Calculated properties

Within VASP (PBEsol with hybrid band edges), Nb-doped (10^19.4 cm⁻³) MoTe2 alloyed with 15% MoSe2 and grown at 675 °C with an anion share of 0.1 (remark: in holes, at the solubility limit) is found to have a log₁₀(doping limit/cm⁻³) of 20.59.
Within r2SCAN+rVV10, Cs2Pd3Se4 in Fmmm (remark: without LO-TO splitting) is found to have an ω_max(Γ) of 249 cm-1.
Mo4Cr2CN5 in P3m1 was studied in PBEsol, where its lattice parameter a equals 2.794 Å, its cell parameter along the c axis equals 16.41 Å, its crystal density equals 8.532 g/cm3, its ⟨dNN⟩ equals 2.101 Å, its distance from chromium to the closest atom in its first coordination shell equals 2.028 Å and its longest Cr bond length in the first coordination shell equals 2.053 Å.
RbNaSe in Pnma was studied in r2SCAN+rVV10, where its net spin moment equals 0.00 μ_B/atom.
KPdCrF6 in R-3m (transition: Néel) was studied in LDA force theorem, Monte Carlo, where its Néel temperature from the magnetic force theorem equals 293 K.
caesium chromate (Cs2CrO4) in Cmc21 was studied in r2SCAN, where its volume per atom equals 21.6 Å^3/atom. Measurements on Cs2CrO4 (Pnma) find a volume of 20.71 Å³/atom (diffraction).
Within HSE06, trirubidium phosphide (Rb3P) in P63/m is found to have a computed bandgap of 0.00 eV.
Within r2SCAN+rVV10, Y4Mn5Ga3 in C2/m is found to have a crystal density of 5.98 g/cm3, a cohesive energy Ec of 4.01 eV atom⁻¹ and a DOS(EF) of 0.67 per eV per atom.
indium monochloride (InCl) in P4/nmm was studied in r2SCAN+rVV10, where its net spin moment equals 0.00 μ_B/atom.
Within HSE06@PBE, GeSi2N4 in P21/m (+1% biaxial strain in the (010) plane, other dimensions held) is found to have a computed bandgap of 5.01 eV.
titania(B) in C2/m was studied in r2SCAN, of the electrons alone, at long wavelengths, where its refractive index equals 2.352 and its refractive index anisotropy (Δn) equals 0.057. Experimentally, TiO2 (anatase, I41/amd) has a refractive index of 2.5 (rounded value). Experimentally, TiO2 (rutile, P42/mnm) has a size of the birefringence of 0.287 (mean value).
ScMgAg in P-62m was studied in PBE, where its formation energy from the elements equals -0.20 eV atom⁻¹.
Within PBE, Tm2Pd3Si5 in Ibam is found to have a volume per atom of 16.9 Å^3/atom.
bismuth(V) fluoride (BiF5) in I4/m was studied in rev-vdW-DF2, where its volume per atom equals 15.5 Å^3/atom. Measurements on it find a volume of 15.26 Å³/atom (diffraction).
Within PBEsol, ScInN2 in P-4m2 (-1.2% uniaxial strain along [001]) is found to have a frequency of the lowest Γ-point optical mode (negative values denote imaginary frequencies) of 162.2 cm-1, a mean κ_lat (T = 300 K) of 53.47 W m⁻¹ K⁻¹, a κ_lat ⊥ c at room temperature of 61.91 W m⁻¹ K⁻¹, a c-axis lattice thermal conductivity at room temperature of 36.57 W m⁻¹ K⁻¹ and a mean κ_lat of the monoisotopic crystal at room temperature of 53.75 W m⁻¹ K⁻¹.
CaLaAl4 in F-43m was studied in r2SCAN, where its G equals 41 GPa and its modulus of elasticity in tension equals 102 GPa.
Within r2SCAN, K3LuSb2 in Ibam is found to have a crystal density of 3.56 g/cm3, an energy relative to competing phases of -23 meV atom⁻¹ and a cohesive energy Ec of 2.79 eV atom⁻¹.
Within SevenNet-0 (machine-learned potential), TaMoN2 in Imm2 is found to have a Voigt–Reuss–Hill shear modulus of 105.4 GPa, a Young's modulus (Voigt–Reuss–Hill average) of 284.7 GPa, a VRH Poisson's ratio of 0.351, a longitudinal sound velocity vl (polycrystalline) of 6.258 km s⁻¹, a S-wave velocity of the polycrystalline material of 2.998 km s⁻¹ and a θD from elastic constants of 454.1 K.
Hf3N4 in Fd-3m (temperature: 300, bands: hse06, carriers: electrons, doping: 19) was studied in strained cells' levels (r2SCAN, without spin-orbit coupling), where its electron DP constant equals 4.1 eV.
Within PBEsol, Pd2AuSn2 in P3m1 is found to have a volume per atom of 19.2 Å^3/atom.
AuGa2 in Fm-3m was studied in r2SCAN (remark: without LO-TO splitting), where its ω_max(Γ) equals 148 cm-1.
Ba3WO5Cl2 in Imm2 was studied in r2SCAN+rVV10, where its crystal density equals 5.66 g/cm3 and its cohesive energy Ec equals 5.86 eV atom⁻¹.
Within PBEsol, MgZnO2 in R-3m (+1.6% uniaxial strain along [1-100]) is found to have a frequency of the lowest Γ-point optical mode (negative values denote imaginary frequencies) of 147.2 cm-1.
Within MACE-MPA-0 (machine-learned potential), B2 nickel monoaluminide(110) (12.3 Å film) is found to have a surface formation energy of 1.57 J m-2.
Within r2SCAN+rVV10, Ge(NH3)Br2 in Cm is found to have a crystal density of 3.26 g/cm3, an energy relative to competing phases of 19 meV atom⁻¹ and a cohesive energy Ec of 3.22 eV atom⁻¹.
Within r2SCAN+rVV10, potassium hexachloroplumbate(IV) (K2PbCl6) in Fm-3m is found to have a formation energy from the elements of -1.57 eV atom⁻¹.
the C impurity in Al8Ga28N36 was studied in VASP (PBE+U), where its defect level (VBM = 0) equals 1.021 eV, its Eb (hole capture) equals 0.231 eV, its log10 hole capture coefficient equals -7.13 cm³/s and its luminescence energy E_lum equals 2.31 eV.
antifluorite potassium monoxide was studied in HSE06, where its computed minimum vertical gap between the valence and conduction bands equals 3.58 eV and its crystal density equals 2.39 g/cm3. Measurements on it find a density of 2.32 g/cm³ (cubic, 298 K).
Within r2SCAN, α-sodium ferrite is found to have a largest site-resolved magnetic moment of 3.90 μ_B, a spontaneous magnetization of 0.00 T and a min(E_non-FM) − EFM of -18.3 meV per magnetic atom. In the lab, it shows a saturation moment per atom of 1.25 μB (in a saturating field, pulsed-field magnetization to 25 T). In the lab, NaFeO2 (β, Pna21) shows an ordered moment of 4.2 μB (for Fe, 290 K).
Within r2SCAN, Sc3Ga2AlN6 in Cm (+1.6% biaxial strain in the (100) plane, other dimensions held) is found to have an electron band mass of 0.31 mₑ.
Ba3Ti3O6(BO3)2 in Pmn21 (no spin) was studied in r2SCAN, where its volume per atom equals 12.9 Å^3/atom. Experimentally, Ba3Ti3O6(BO3)2 (P-62m) has a volume of 13.03 Å³/atom (diffraction).
Within HSE06, cubic antiperovskite Ca3NSb is found to have a computed lowest direct band-gap energy E_dir of 1.107 eV.